r2SCAN run on CuNiMgY (F-43m) finished: ⟨q_Bader⟩(Y) = 1.52 e, ⟨q_Bader⟩(Mg) = 1.50 e, ⟨q_Bader⟩(Ni) = -1.62 e, ⟨q_Bader⟩(Cu) = -1.41 e
HSE06 run on silicon (Si), defect pair of substitutional Au and substitutional Ga finished: (+/0) level relative to the valence band maximum = 0.20 eV, (+/0) level's depth below the conduction band minimum = 0.94 eV, (0/−) level relative to the valence band maximum = 0.68 eV, (0/−) level's depth below the conduction band minimum = 0.47 eV, (−/2−) level relative to the valence band maximum = 1.09 eV, (−/2−) level's depth below the conduction band minimum = 0.05 eV
r2SCAN run on Ra2BiF8 (Imm2) finished: mean Bader basin volume V_Bader of Ra = 25.6 Å^3, mean Bader basin volume V_Bader of Bi = 14.8 Å^3, mean Bader basin volume V_Bader of F = 14.2 Å^3
r2SCAN run on Zn2La8Si (C2/m) finished: density of states at the Fermi level = 0.97 per eV per atom
r²SCAN+rVV10 run on Cd3Te2S (P3m1) finished: electron effective mass m_n* (density of states) = 0.11 m0, CB effective density of states at 300 K = 9.5e+17 cm^-3, energy of the next conduction band above the lowest one = 1.74 eV, valence-band hole effective mass = 0.63 m0, valence-band density-of-states effective mass = 1.4 m0, N_V (300 K) = 4.3e+19 cm^-3
r²SCAN+rVV10 run on monoclinic alumina (100) grown on chromium nitride (100) finished: work of separation per unit area = 2.79 J m-2, minimum atom–atom distance between film and substrate = 1.98 Å, interface dipole potential = -0.296 eV
r2SCAN run on Y2OS2 (P2_1/c) finished: κ_lat along the a axis at 300 K from the phonon Boltzmann equation in r2SCAN = 3.52 W/mK, lattice contribution to the thermal conductivity along b at 300 K (Boltzmann transport, r2SCAN meta-GGA) = 4.57 W/mK, κ_L,c(300 K) from DFT (r2SCAN) + phonon BTE = 3.79 W/mK, r2SCAN BTE mean free path Λ_50 at 50% thermal conductivity accumulation at 300 K = 35.4 nm, lattice contribution to the thermal conductivity at 300 K (directional average, single isotope per element, r2SCAN + BTE) = 3.94 W/mK, relative weight of four-phonon processes in the scattering of heat-conducting phonons at 300 K (r2SCAN Boltzmann transport) = 4.5 %
PET-OMAD-S (machine-learned potential) run on La3Ga5SnO14 (P321), -1% biaxial strain in the (0001) plane finished: average volume per atom = 13 Å^3/atom [experiment: unstrained La3Ga5SnO14 (P321): volume 13.19 Å³/atom (diffraction)]
r²SCAN + SOC run on SnCuLa (P6_3/mmc) (remark: The undoped crystal's own electrons and holes change the coefficient by 10 μV/K or more up to 10²⁰ per cm³ at 300 K, up to 10²¹ at 600 K and up to 10²¹ at 900 K, and the second set's often at heavier doping and lower temperature too. Those values, of which some even have their sign reversed, hang on the overlap, and on giving electrons and holes the same relaxation time. r2SCAN can close a real gap. HSE06 gives these bands no gap) finished: S_a (undoped, 300 K) = -15 μV/K, S_a (undoped, 600 K) = -24 μV/K, S_a (undoped, 900 K) = -25 μV/K, intrinsic Seebeck coefficient along the c axis at 300 K = 10 μV/K, intrinsic Seebeck coefficient along the c axis at 900 K = -16 μV/K
r2SCAN run on ordered BaMgGe0.5Si0.5 (P4mm) finished: abs. cross section per particle volume (small sphere in water, 400–700 nm) = 11 μm²/μm³, abs. cross section per particle volume (small sphere in water, 700–1350 nm) = 1.7 μm²/μm³
r2SCAN run on TaCuCa2O6 (P2_1/m) finished: 450 nm reflectance = 13 %, 550 nm reflectance = 22 %, 633 nm reflectance = 25 %, 650 nm reflectance = 25 %
r2SCAN run on La8Si5Sb (I-4) finished: net magnetic moment μ = 0.0 Bohr magnetons per atom
r²SCAN shifted to the HSE06 gap run on EuRb3F7 (Cm) finished: static refractive index n(0) = 1.69, high-frequency relative permittivity = 2.85, refractive index n (λ = 589 nm) = 1.40, double refraction at long wavelengths = 0.090, birefringence (λ = 589 nm) = 0.635, E_onset (direct absorption, α = 1/μm) = 1.07 eV
r²SCAN+U run on CrF3 (R-3c) finished: incompressibility = 28 GPa
r²SCAN with HSE06 band edges run on Hf3Zn/a-HfO2 stack (remark: a learned potential made the glass; doubtful) finished: hole barrier height = 4.316 eV
r2SCAN run on Al5Ag2Ca (Immm) finished: Drude plasma frequency = 5.48 eV, root mean square (RMS) electron velocity on the Fermi surface = 9.10 ×10⁵ m/s, ρλ = 15.7 ×10⁻¹⁶ Ω m², minimum plasma energy ħω_p = 4.78 eV, Drude plasma energy (maximum over directions) = 6.54 eV, ρ × λ (best axis) = 11.3 ×10⁻¹⁶ Ω m²
r²SCAN+rVV10 with HSE06 band edges run on 1L-magnesium thioaluminate/1L-platinum dioxide finished: electron barrier from the bottom layer into the top layer = 1.88 eV
PET-OMat-S (machine-learned potential) run on Cu2PdK2Cl8 (C2/m) finished: formation energy = -1.1 eV atom⁻¹
r²SCAN + SOC run on VNa3OS3 (Cmc2_1), mobile electrons (remark: The electrons are so heavy that they may hop rather than move in bands, which the calculation assumes) finished: Seebeck coefficient (1e+18 cm⁻³ doping, 600 K) = -786 μV/K, Seebeck coefficient (1e+19 cm⁻³ doping, 600 K) = -588 μV/K, Seebeck coefficient (1e+20 cm⁻³ doping, 600 K) = -390 μV/K, Seebeck coefficient (1e+21 cm⁻³ doping, 600 K) = -190 μV/K
r2SCAN run on In2Ag2Sc2La (R-3m) finished: CIELAB lightness L* = 77, CIELAB a* = -1, b* coordinate in CIELAB colour space = 4, CIELAB chroma C* = 4
HSE06 run on Rb3InO6H6 (R-3c) finished: computed lowest direct bandgap = 5.02 eV, computed band gap in the presence of spin-orbit coupling = 4.86 eV
r2SCAN run on TlSO3Cl (R-3m) finished: m_h (∥ ab) = 5.1 m0
Boltzmann equation in r²SCAN+U run on VScO3 (Ibca), temperature: 300 (remark: without scattering by spins) finished: average lattice thermal conductivity at 300 K from the Boltzmann transport equation with r2SCAN+U = 16.30 W/mK, smallest eigenvalue of the κ_lat tensor (r2SCAN+U, T = 300 K) = 15.22 W/mK, lattice thermal conductivity anisotropy κ_max/κ_min at 300 K (r2SCAN+U) = 1.11
r2SCAN run on Al3Ta3B (Fd-3m) finished: imaginary dielectric function ε_2 (interband only) at 3 eV = 19, imaginary dielectric function ε_2 (interband only) at 5 eV = 11
r2SCAN run on Mg2MnPd5 (Pbam) finished: net magnetic moment μ = 0.0 Bohr magnetons per atom
HSE06 run on ordered CaMgSi0.75Ge0.25 (I4mm), +1% isotropic strain within the (001) plane finished: computed bandgap = 0.5 eV
HSE06 + SOC run on BaB2Se6 (Cmce), free holes finished: highest power factor normalised by the relaxation time at 300 K with a Seebeck coefficient of magnitude no less than 100 microvolts per K = 4.0 ×10¹⁰ W/(m K² s)
r2SCAN run on amorphous Al76Mg24 oxide (remark: a learned potential made the glass) finished: static dielectric constant = 9.411
r²SCAN+rVV10 run on Cs3K2AuSb2 (R-3m) finished: effective mass of electrons in the (001) plane = 0.66 m0, electron effective mass along the c axis = 0.46 m0
r2SCAN run on RuPt5 (P4/mmm) finished: ρλ product along the least favorable axis = 8.28 ×10⁻¹⁶ Ω m²
r²SCAN+rVV10 run on RbUI4 (C2/m) finished: net magnetic moment μ = 0.0 Bohr magnetons per atom
r²SCAN+rVV10 run on zirconium(IV) sulfide (ZrS2) (P6_3mc), (0001)-oriented surface, outermost layer S, subsurface Zr, from the bulk band edges finished: surface electron affinity (EA) = 5.3 eV